First-principles data

Ca₄SbAsBr₂ in I-4m2, no. 119 / r2SCAN / mean atomic volume: 30 A^3/atom
ScNi2Ga in Cmcm / PBEsol / mean atomic volume: 14 A^3/atom [experiment: ScNi2Ga (Fm-3m): volume = 13.67 Å³/atom (diffraction)]
WSi₂C₃ in Imm2, no. 44 / PBEsol / mean atomic volume: 11 A^3/atom
TiMoAl2 in P4/mmm / r2SCAN / mean atomic volume: 15 A^3/atom
In₃Te₂S₂ in C2/m, no. 12 / r2SCAN+rVV10 / mean atomic volume: 26 A^3/atom
ScTa2Fe3 in P4/mmm / r2SCAN / mean atomic volume: 15 A^3/atom
HfSnPt₂Se₈ in P2/m, no. 10, ε_[100] = +2.4%, uniaxial / r2SCAN+D3(BJ) / mean atomic volume: 24 A^3/atom
rutile tin(IV) oxide in P4₂/mnm, no. 136, ε_[100] = -1.2%, uniaxial / r2SCAN / mean atomic volume: 12 A^3/atom [experiment: unstrained SnO2 (P42/mnm): volume = 11.92 Å³/atom (diffraction)]
Ti₃Mo₃C₄N₂ in P4mm, no. 99 / r2SCAN / mean atomic volume: 10 A^3/atom
SrPb₂N₂ in P-3m1, no. 164 / PBEsol / mean atomic volume: 20 A^3/atom
Ho₅Bi₃ in Pnma, no. 62 / r2SCAN+rVV10 / mean atomic volume: 28 A^3/atom
Zn₃Ga₂Se₆ in R3, no. 146 / r2SCAN / mean atomic volume: 24 A^3/atom